Computed values

## Co₃Ge₂ (space group R3̄m)
HSE06 results
remark: doubtful: it relaxed to a cell whose proportions differ from the given one's by over 8%
calculated band gap: 0.00 eV

## ScTiAg (space group P4/nmm)
HSE06 results
energy of formation: -0.06 eV per atom

## La₈GeSe₄S₃ (space group R3̄m)
r²SCAN+rVV10 results
field gradient Vzz (S): -0.69 ×10²¹ V/m²
field gradient's asymmetry (S): 0.40
quadrupole coupling size (S): 1.17 MHz
highest NQR line (S): 0.598 MHz

## Pd2CuAu2 (space group C2/m)
r2SCAN results
nearest neighbours (Pd–Cu): 2.74 Å
nearest neighbours (Pd–Au): 2.76 Å

## LiZnP(110) (F4̄3m)/RbYS₂(101̄4) (R3̄m) heterojunction
r²SCAN+rVV10 with HSE06 band edges results
valence offset (film less substrate): 1.50 eV
conduction offset (film less substrate): 0.129 eV

## NaSrScCl₆ (space group P3̄1c)
r²SCAN+rVV10 results
quadrupole coupling size (Sr): 26.0 MHz
highest NQR line (Sr): 4.34 MHz
field gradient Vzz (Sc): 0.061 ×10²¹ V/m²
field gradient's asymmetry (Sc): 0.00
quadrupole coupling size (Sc): 0.326 MHz
highest NQR line (Sc): 0.070 MHz

## CsNpI4 (space group C2/c)
r²SCAN+U results
magnetisation: 0.15 T

## monoclinic FePO₄
r²SCAN+U results
largest atomic moment: 3.90 μB
magnetisation: 0.00 T
lead of parallel spins over the best other order: -29 meV per magnetic atom
observed: FePO4 (Pnma): ordered moment 4.15 μB (for Fe, at 2 K, by neutron diffraction, on a powder)

## non-crystalline Nb₀.₃₅Ti₀.₃₅Zr₀.₃Ox
r²SCAN+rVV10 results
remark: a learned potential made the glass; this method failed its lab check; its conductivities tend to be low
Allen-Feldman thermal conductivity (600 K): 1.13 W/(m K)

## BiAsTe₂S (space group R3m)
rev-vdW-DF2 results
volume: 28.6 Å³ per atom

## YAu₈Zn₂ (space group C2/m)
r2SCAN results
electrons per atom (filled shells, Y 4d): 2.3
band centre from the Fermi level (filled shells, Y 4d): -3.45 eV
electrons per atom (filled shells, Au 5d): 9.7
band centre from the Fermi level (filled shells, Au 5d): -4.83 eV
electrons per atom (filled shells, Zn 3d): 10
band centre from the Fermi level (filled shells, Zn 3d): -7.84 eV

## Pd₃PtAg₂ (space group P2₁/m)
r2SCAN results
mean Bader basin volume (Pd): 15.5 Å³
mean Bader basin volume (Pt): 17.5 Å³
mean Bader basin volume (Ag): 14.9 Å³